Simulation summary

tetragonal W-Rh-Ag compound W$_2$RhAg [I4/mmm]; DFT (PBEsol); bulk modulus 269 GPa
rhombohedral hafnium zirconium carbide (Hf$_2$ZrC$_2$) [R$\bar{3}$m]; DFT (r2SCAN); bulk modulus 163 GPa
KTi2F7 [I4/mmm]; DFT (r2SCAN); bulk modulus 53 GPa
WCr2Si6 [C222]; DFT (r2SCAN); bulk modulus 220 GPa
cubic Sr-Mg-Al compound SrMg$_{16}$Al$_{12}$ [I$\bar{4}$3m]; DFT (r2SCAN); bulk modulus 53 GPa
Sr3LaMn2Ti2O12 [P1]; r2SCAN+U; bulk modulus 176 GPa
monoclinic KTaOCl$_4$ [C2]; DFT (r2SCAN); bulk modulus 15 GPa
NaB3O3(OH)4 [C2/c]; DFT (r2SCAN); bulk modulus 36 GPa
matlockite-type SrClF [P4/nmm]; hybrid DFT (HSE06); bulk modulus 50 GPa [experiment: bulk modulus 61 GPa]
2H-BaNiO3; r2SCAN+U; bulk modulus 99 GPa
orthorhombic bismuth indium oxide (BiInO$_3$) [Pna2$_1$]; r2SCAN+rVV10; bulk modulus 111 GPa
rhombohedral Al$_7$P$_2$As$_2$Sb$_3$ [R3m]; MACE-MPA-0 (machine-learned potential); bulk modulus 69 GPa
MnFe3In4O12 [Pmmn]; r2SCAN+U; bulk modulus 186 GPa
tetragonal Rh-Pd-Zn compound Rh$_2$PdZn$_9$ [P4/mmm]; DFT (r2SCAN); bulk modulus 143 GPa
monoclinic zirconium titanium tin oxide (Zr$_2$TiSnO$_8$) [P2]; DFT (r2SCAN); bulk modulus 188 GPa
triclinic bikitaite (LiAlSi$_2$O$_6$·H$_2$O); DFT (r2SCAN); bulk modulus 58 GPa
orthorhombic Ho$_3$PS$_2$ [Immm]; DFT (r2SCAN); bulk modulus 101 GPa
monoclinic manganese platinum selenide (MnPt$_2$Se$_6$) [C2/m]; DFT (r2SCAN); bulk modulus 27 GPa
Cs2LiNd(BO3)2 [Pbcm]; DFT (r2SCAN); bulk modulus 58 GPa
orthorhombic ordered CsTe$_{0.75}$Se$_{0.25}$ [Cmmm]; r2SCAN+rVV10; bulk modulus 15 GPa
trigonal IrSF [P3m1]; SevenNet-l3i5+D3(BJ) (machine-learned potential); bulk modulus 53 GPa
tetragonal Mn-Pd-Pt compound MnPd$_2$Pt [P4/mmm]; DFT (PBEsol); bulk modulus 203 GPa
211 MAX phase Nb$_2$AlC; DFT (r2SCAN); bulk modulus 185 GPa [experiment: bulk modulus 208 GPa (powder, synchrotron X-ray diffraction in diamond-anvil cell)]
NH4HCO2 [Pc]; r2SCAN+rVV10; bulk modulus 19 GPa